Simulation summary

DFT-PBEsol gives a substitutional nitrogen impurity at the oxygen site (N_O) (3-fold site) in MgZnGe2O6 (R3) (1/24 substitution) a calculated E_gap (HOMO-LUMO) of 0.872 eV. DFT-PBE predicts that fluorite-type LaH2 (Fm-3m) (+3% (001) biaxial strain) has a lowest Γ-point phonon frequency excluding acoustic modes (imaginary reported as negative) of 757.5 cm^-1. DFT-PBEsol predicts that Li (Fm-3m) has an a of 4.320 Å, a density ρ of 0.572 g/cm^3, an average nearest-neighbor distance of 3.055 Å and a Li–neighbour distance averaged over the 12 closest atoms of 3.055 Å. As measured, it has a = 4.41 Å (polycrystal, 77 K, X-ray diffraction) and a density of 0.5445 g/cm³ (ccp, 78 K). r²SCAN+U+rVV10 gives Na2Mn3I8 (R-3m) a maximum on-site magnetic moment of 4.63 Bohr magnetons, a μ0M of 0.00 T and an energy of the lowest non-ferromagnetic order relative to the ferromagnetic state of -1 meV per magnetic atom. MEAM (force field) gives CoNi3Al4 (Im-3m) an E_mix (ref. NiAl and CoAl, both Pm-3m) of 45.25 meV/atom. r²SCAN+rVV10 gives ThSbTe (I4/mmm) a density ρ of 8.96 g/cm^3, a decomposition energy ΔEd (compound minus competing phases) of 24 meV/atom, a cohesive energy Ec of 5.12 eV/atom and a D(EF) of 0.38 per eV per atom. DFT-r2SCAN gives ThCr2Si2-type LaPd2As2 a calculated band-gap energy of 0.00 eV. In the lab, it shows a band gap of 0 eV (ThCr2Si2 type, collapsed tetragonal, a metal, no gap). DFT-PBEsol gives ZrVC2 (P4/mmm) (in the TiVC2 lattice) an average nearest-neighbor distance of 2.093 Å and a mean bond length between the Zr site and its 6 nearest neighbours of 2.102 Å. DFT-r2SCAN gives RbTl4Cl5 (P21) a magnetization M of 0.00 Bohr magnetons per atom. PET-MAD, harmonic (on a structure that the potential relaxed and DFT didn't) gives KInSn2Se6 (P1) (element: K) a lowest zone-center optical phonon frequency (MLIP, imaginary shown as negative) of 39 cm^-1, a MLIP highest zone-center phonon frequency without the non-analytical correction of 242 cm^-1, a lowest cell-doubling zone-boundary phonon frequency (MLIP, imaginary modes shown as negative) of 17 cm^-1, a wavenumber of the largest imaginary mode from a machine-learned force field (written as negative, 0 if absent) of 0 cm^-1, a maximum phonon frequency (machine-learning potential) of 254 cm^-1 and an average phonon frequency from a machine-learning interatomic potential of 122 cm^-1. DFT-PBEsol gives LaGa2 (P6/mmm) a density ρ of 6.67 g/cm^3 and a D(EF) of 0.53 per eV per atom. r²SCAN, an upper bound predicts that K2(HTeO3)2·H2O (P21) has a potential well depth ΔE of the polar state of 32.4 meV/atom and a polarisation switching energy barrier Eb of 39.6 meV/atom. DFT-r2SCAN gives Ba2SnTcO6 (P4/mmm) a calculated smallest direct gap of 0.80 eV. DFT-r2SCAN predicts that RbPt2S3 (R-3m) has a calculated band-gap energy of 1.46 eV. DFT-r2SCAN gives Be3OF4 (Ima2) a density ρ of 2.66 g/cm^3, a decomposition energy ΔEd (compound minus competing phases) of 38 meV/atom and a cohesive energy Ec of 5.53 eV/atom. DFT-r2SCAN predicts that AgCu6O8 (Fm-3m) has a magnetization M of 0.01 Bohr magnetons per atom. DFT-PBEsol predicts that hexagonal close-packed Zr (+2% (0001) biaxial strain) has an atomic volume of 23.0 Å3/atom. In the lab, unstrained Zr (P63/mmc) shows a volume of 23.28 Å³/atom (diffraction). DFT-PBEsol gives NaSrAs (P-62m) a lowest Γ-point phonon frequency excluding acoustic modes (imaginary reported as negative) of 88.21 cm^-1, a κl,avg (300 K) of 2.376 W m⁻¹ K⁻¹, a κL (⊥ c, 300 K) of 2.163 W m⁻¹ K⁻¹, a phonon thermal conductivity along the c-axis at room temperature of 2.802 W m⁻¹ K⁻¹ and a directionally averaged lattice thermal conductivity at room temperature without isotope scattering of 2.380 W m⁻¹ K⁻¹. DFT-r2SCAN gives Cs3Pb2F7 (Cmc21) a static dielectric constant of 12.0. DFT-r2SCAN predicts that EuTaO2N (P4/mmm) has a density ρ of 9.64 g/cm^3, a decomposition energy ΔEd (compound minus competing phases) of 78 meV/atom, a cohesive energy Ec of 6.72 eV/atom and a D(EF) of 0.24 per eV per atom. DFT-r2SCAN predicts that Cr2MnB12 (Pnnm) has a magnetization M of 0.00 Bohr magnetons per atom. DFT-HSE06 gives SrSm2BeO5 (C2221) (remark: 4f levels left out) a calculated band-gap energy of 5.29 eV. r²SCAN+rVV10 gives FrCuNpTe3 (Cmcm) a density ρ of 7.09 g/cm^3 and a decomposition energy ΔEd (compound minus competing phases) of -25 meV/atom. DFT-PBEsol predicts that rock-salt NbC (Fm-3m) has an intrinsic resistivity at 300 K of 18.0 μΩ·cm. In the lab, NbC (Fm-3m) shows a resistivity of 19 μΩ cm. DFT-r2SCAN predicts that Na4FeO3 (Cc) has an atomic volume of 14.9 Å3/atom. In experiments on it, the volume is 14.99 Å³/atom (diffraction). GW (G0W0@PBE) predicts that CaGaSiH (P3m1) has a calculated band-gap energy of 0.65 eV. optB88-vdW predicts that B2 TiRh (Pm-3m) has an atomic volume of 14.9 Å3/atom. Experimentally, TiRh (P4/mmm) has a volume of 14.95 Å³/atom (diffraction). DFT-r2SCAN gives LiRh2Al (Fm-3m) a r2SCAN resistivity of a square wire of width 8 nm at room temperature of 13.2 μΩ·cm. DFT-r2SCAN gives Hf3Ti2Os3 (P63/mcm) a formation energy from the elements of -0.49 eV/atom. r²SCAN+rVV10 gives LaZnSb2 (P4/nmm) a modulus of rigidity (G) of 21 GPa and a Young's modulus of 56 GPa. r²SCAN+rVV10 gives ordered SrI1.5Br0.5 (P21) a static dielectric constant of 8.8. DFT-r2SCAN gives Ti6BeTe2 (P-62m) a density ρ of 5.90 g/cm^3, a decomposition energy ΔEd (compound minus competing phases) of -30 meV/atom, a cohesive energy Ec of 4.51 eV/atom and a D(EF) of 0.51 per eV per atom.